First-principles data

strontium magnesium fluoride in No. 36 by r²SCAN -> powder SHG coefficient 0.03 pm/V, maximum SHG coefficient d for parallel pump and harmonic polarizations 0.06 pm/V, Miller δ 0.022 pm/V
Pb4MnSb6S14 in No. 14 by r²SCAN -> net magnetic moment μ 0.00 μB/atom
BaGe4O9 in P321, Ge vacancy, site 6g at 0.15 0.66 0.59, in the growth that favours it most by r2SCAN with HSE06 band edges (remark: The perfect crystal gains by a distortion that a defect or a carrier set off in another calculation, so it is probably unstable at 0 K, and these numbers are for the undistorted form) -> formation energy for EF in the middle of the band gap 5.39 eV
potassium tin hydride KSnH in No. 11 by HSE06 -> calculated energy band gap of an isolated layer 1.12 eV
lead bismuth sulfide PbBi2S4 in No. 166, two-dimensional structure, 2 layers by HISS+SOC -> calculated smallest valence-to-conduction band gap at the same k-point 0.974 eV
(1 -1 1)-oriented C18H36La2O18S6 surface in No. 2, top layer HO (out of CH3O2S), then 2 H, C, CH, O, HOS, CO, CH2OS (out of CH3O2S) and H, from the bulk band edges by r2SCAN+rVV10 -> surface EA 1.83 eV
HfRhIrIn in I-4m2 by r²SCAN -> principal EFG component Vzz at the In site 0.61 ×10²¹ V/m², EFG asymmetry parameter η at the In site 0.00, abs(CQ) for In 11.4 MHz, highest In NQR frequency 1.90 MHz
uranium iron boride UFe3B2 in No. 191, +1.5% biaxial strain in the (0001) plane by rSCAN -> atomic volume 10.6 Å³/atom; vs measured: unstrained UFe3B2 (P6/mmm): volume = 11.04 Å³/atom (diffraction)
KBa2Pu2O6F in Cmc21 by HSE06 -> calculated minimum direct energy gap 2.65 eV, bandgap calculated with spin–orbit coupling (SOC) 2.56 eV
rubidium strontium neptunium sulfide Rb2Sr2NpS6 in No. 12 by r2SCAN+rVV10 -> principal EFG component Vzz at the Rb site -4.24 ×10²¹ V/m², EFG asymmetry parameter η at the Rb site 0.44, abs(CQ) for Rb 13.7 MHz, highest Rb NQR frequency 7.06 MHz, principal EFG component Vzz at the Sr site 3.47 ×10²¹ V/m², EFG asymmetry parameter η at the Sr site 0.07
Li2UPuF8 in I-4 by r2SCAN+U shifted to the HSE06 gap -> n(0) 1.66, optical dielectric constant 2.74, n(589 nm) 1.42, optical birefringence (λ → ∞) 0.176, birefringence value (Δn) at λ = 589 nm 0.413, E_onset (direct absorption, α = 1/μm) 1.62 eV
WNi3Zn2 intermetallic in No. 123 by HSE06 -> lowest optical phonon frequency at Γ (imaginary shown as negative) 92.09 cm⁻¹
BaZn2(BO3)2 in No. 2 by r²SCAN -> low-frequency dielectric constant 11.6
InAs5O9 in No. 147 by r2SCAN+rVV10 -> calculated minimum direct energy gap 2.95 eV
β-(Al0.375Ga0.625)2O3/β-(Al0.125Ga0.875)2O3 interface on β-Al0.25In0.25Ga1.5O3(010) by a dielectric-dependent hybrid+SOC -> ΔEc (β-(Al0.125Ga0.875)2O3 relative to β-(Al0.375Ga0.625)2O3) -0.505 eV, calculated energy gap of β-(Al0.375Ga0.625)2O3 5.647 eV, calculated energy gap of β-(Al0.125Ga0.875)2O3 5.118 eV
BaPd2GaSn in P4/nmm by r²SCAN -> number of 5p electrons per barium atom in filled states 6.0, Ba 5p-band center vs. EF (occupied states) -13.46 eV, number of 4d electrons per palladium atom in filled states 9.4, Pd 4d-band center vs. EF (occupied states) -3.17 eV, number of 4s electrons per gallium atom in filled states 1.4, Ga 4s-band center vs. EF (occupied states) -6.14 eV